composition & method & cell volume [Å³] \\
\hline
VF2 (rutile, P42/mnm, Z = 2) & experiment & 75 \\
K2NaPdF6 (tetragonal distorted elpasolite, I4/mmm, Z = 2) & experiment & 300 \\
Ba2TlCuO5 (P4/mmm, Z = 1, diffraction) & experiment & 141 \\
Li0.5Al2.5O4 (alloy, spinel, P4332, 56 atoms per cell, 1:3 Li-Al octahedral order) & experiment & 493 \\
BaMo4P2O16 (I-42m, 46 atoms per cell, diffraction) & experiment & 623 \\
Mo3Ge (Pm-3n, 8 atoms per cell, polycrystal) & experiment & 120 \\
YbEuSi4N7 (P63mc, Z = 2, 293 K, diffraction) & experiment & 302 \\
MnH7C2NCl2O2 (C2/c, 120 atoms per cell, 293 K, diffraction) & experiment & 1390 \\
CaV3O7 (Pnma, 44 atoms per cell, 262 K, diffraction) & experiment & 573 \\
Zr3Sc4O12 (R-3, hexagonal axes, 57 atoms per cell, X-ray diffraction) & experiment & 662 \\
BaLa(CoO3)2 (P4/mmm, 10 atoms per cell, X-ray powder diffraction) & experiment & 117 \\
In2O3 (bcc cubic, Ia-3, Z = 16) & experiment & 1040 \\
TaB2 (P6/mmm, Z = 1) & experiment & 27 \\
Sc2Ni12P7 (P-6, 21 atoms per cell, 295 K, diffraction) & experiment & 256 \\
Zn2TiO4 (alloy, Fd-3m, 56 atoms per cell, powder X-ray diffraction) & experiment & 608 \\
EuIr2B2 (Fddd, 40 atoms per cell, diffraction) & experiment & 600 \\